K$_{3}$PtH$_{6}$ (I4/mmm, no. 139) / r2SCAN / volume 15.6 Å3/atom
Cs$_{2}$ScInBr$_{6}$ (Fm-3m, no. 225), gap: G0W0, wavelength: 589, thickness: 500 / r²SCAN+rVV10 with independent particles and G0W0's gap, where absorption reaches 1 per μm / optical absorption edge taken at α = 1 μm⁻¹ 4.25 eV
BaAlSiH (P3m1, no. 156) / AMSET without the carriers' screening of phonons (r²SCAN's bands fitted to HSE06's, with spin-orbit coupling) / AMSET hole drift mobility at room temperature 78 cm²/Vs / maximum p-type power factor at room temperature from AMSET 12.5 μW/(cm K²) / p-type Seebeck coefficient S (10¹⁹ cm⁻³, 300 K, AMSET) 297 μV K⁻¹ / AMSET-predicted p-type electrical conductivity at a carrier density of 10¹⁹ cm⁻³ and T = 300 K 69 S/cm / peak p-type ZT at room temperature with an assumed lattice thermal conductivity 0.25 / AMSET-calculated p-type mobility at room temperature along the axis with the second-highest mobility 95 cm²/Vs
Mn$_{6}$Cr$_{2}$O$_{9}$ (R-3, no. 148) / r²SCAN+U / volume 10.8 Å3/atom
Ba$_{2}$CuO$_{2}$Br (R-3m, no. 166) / PBEsol / theoretical smallest valence-to-conduction band gap at the same k-point 2.243 eV
TaCoSr2O6 (No. 225) / r2SCAN / clamped-ion dielectric permittivity ε(∞) 5.60 / lowest optic-mode frequency ω$_{opt}$,min 43 cm⁻¹ / maximum zone-center phonon frequency with LO-TO splitting 859 cm⁻¹ / refractive index for light polarised along the slowest principal axis 2.37 / max. principal BEC of Ta 7.78 e
BaPbS$_{2}$ (Pm, no. 6) / r2SCAN / ε$_{elec}$ from r2SCAN 7.12
AgBr$_{2}$ (I-4, no. 82) / r²SCAN+rVV10 / density 4.94 g/cm3 / atomization energy per atom 2.25 eV per atom
CsAlSiO$_{4}$ (C2/m, no. 12) / r²SCAN+rVV10 / G 40 GPa / Young's modulus of elasticity 98 GPa
Mn$_{2}$OsBe$_{3}$ (P6$_{3}$/mmc, no. 194) / r2SCAN / density 8.09 g/cm3 / E$_{compound}$ − E$_{competing}$ phases 139 meV atom⁻¹ / atomization energy per atom 4.49 eV per atom / density of states at the Fermi level 0.48 per eV per atom
LiGa$_{2}$Al$_{3}$ (P4/mmm, no. 123) / r2SCAN / density 3.92 g/cm3 / atomization energy per atom 3.09 eV per atom / density of states at the Fermi level 0.284 per eV per atom
RbLaSe2 (R-3m) / HSE06 / theoretical direct gap E$_{g}$^dir 3.39 eV
C (carbon), isolated sheet, bilayer, parallel stacking, C above a hollow site / HSE06 (remark: doubtful) / work function 4.34 eV
SbAsO$_{3}$ (Pna2$_{1}$, no. 33) / r²SCAN+rVV10 / magnetic moment 0.00 μ_B/atom
Au$_{2}$SO$_{4}$ (gold(I) sulfate) (C222, no. 21) / r²SCAN, with polar phonons by Feynman's polaron / Fröhlich polaron mass for electrons 0.902 m0
NaCoPO$_{4}$ (sodium cobalt phosphate) (Aem2, no. 39) / PBE / density 2.95 g/cm3 / E$_{compound}$ − E$_{competing}$ phases 19 meV atom⁻¹ / atomization energy per atom 4.97 eV per atom
TiWAl2 (P4/mmm), on the lattice of TiCuAl2 / PBEsol / DOS within ~0.2 eV of E$_{F}$ 0.891 states/eV per atom / orientationally averaged unscreened plasma frequency 5.441 eV / Drude plasma frequency for light polarized in the basal plane 5.262 eV / ħω_p,c 5.780 eV / ρ$_{0λ}$ averaged over transport directions 8.236 10⁻¹⁶ Ω m² / (ρλ)_ab 8.174 10⁻¹⁶ Ω m²
Rb$_{2}$PoBr$_{6}$ (C2/m, no. 12), spin-restricted / r²SCAN+rVV10 / density 4.52 g/cm3 / atomization energy per atom 2.71 eV per atom
ScNiAs (P-62m, no. 189) / PBE / density 6.40 g/cm3 / E$_{compound}$ − E$_{competing}$ phases 33 meV atom⁻¹ / atomization energy per atom 4.93 eV per atom / density of states at the Fermi level 0.34 per eV per atom
AlBN2 (Cm), +1% biaxial strain in the (001) plane / LDA / volume 8.9 Å3/atom
Zr$_{2}$S (P6$_{3}$/mmc, no. 194) / r²SCAN+rVV10, from the optical spectrum / plasma frequency of the conduction electrons 3.30 eV
HfTiRe2 (Fm-3m) / r2SCAN / E$_{f}$ -0.34 eV per atom
Cu: the Cu(111) surface with 1 Cl, 2 O and 1 H added, structure b82a5c / PBEsol / total energy change from the initial state 0.44 eV
KPtPb$_{2}$Bi (Cmcm, no. 63), spin-restricted / r2SCAN / E$_{f}$ -0.30 eV per atom
K4Cr3O6Cl7 (P-1) / r2SCAN / theoretical direct gap E$_{g}$^dir 1.80 eV
HgIBr (mercury(II) bromide iodide) (Pmmn, no. 59) / r²SCAN+rVV10 / density 6.23 g/cm3 / atomization energy per atom 1.64 eV per atom
wurtzite boron nitride / PBEsol / compression modulus 385 GPa; vs lab value: bulk modulus 400 GPa (wurtzite, 300 K)
tetragonal lead titanate / rev-vdW-DF2 / magnetic moment 0.00 μ_B/atom
rock-salt barium sulfide, (001) biaxial strain, ε = +1% / r2SCAN / density 4.179 g/cm3 / mean nearest-neighbour distance 3.199 Å / shortest Ba–neighbor distance in the first coordination shell 3.199 Å / largest Ba–ligand distance in the first coordination shell 3.243 Å / perpendicular strain ε$_{⊥}$ along the (001) normal -0.353 %; vs lab value: unstrained BaS (Fm-3m): density 4.25 g/cm³
LiAg, (110) film, about 13 Å thick, with Ti for the outermost Li / PBE / spin polarization ratio near the Fermi energy 20.31 % / largest local magnetic moment (spin contribution) 0.397 Bohr magnetons
zinc-blende indium arsenide (F-43m, no. 216), at 4.5 GPa / PBEsol / volume 26.3 Å3/atom; vs lab value: InAs (F-43m) at ambient pressure: volume 27.79 Å³/atom (diffraction)
SnO (tin monoxide) (Pmn2$_{1}$, no. 31), isolated sheet, 2-layer / PBE+D3(BJ) / cleaving energy 0.41 J/m^2